Calculations on SrAl₃ (Cmcm, orthorhombic) (pH: 7) with a Pourbaix diagram (r2SCAN, with tabulated energies of ions and oxides) yield a driving force to decompose in water at pH 7 and 0 V of 4.49 eV per atom and a share of its atoms other than O and H that dissolve or leave as gas at pH 7 and 0 V of 25 %.
Calculations on CaLaY2Te4 (P2/m) with r2SCAN+rVV10 yield a shear modulus of 29.5 GPa, a Young's modulus of 75.8 GPa, a Poisson ratio of 0.29, a density of 5.86 g/cm³, a hydrostatic bulk modulus of 59.2 GPa and a universal anisotropy index of 3.1.
With MACE-MPA-0 (machine-learned potential), we obtain for Cd₂Zn₂Hg₂S₃Se₃ (P1, triclinic) (P1 atomic arrangement with 56% mixed pairs) an energy of formation of -0.50 eV/atom.
With DFT-PBEsol, we obtain for vacancy-ordered double perovskite Cs₂TiCl₆ a volume of 29.4 Å³/atom. Experimentally, it has a volume of 29.64 Å³/atom (diffraction).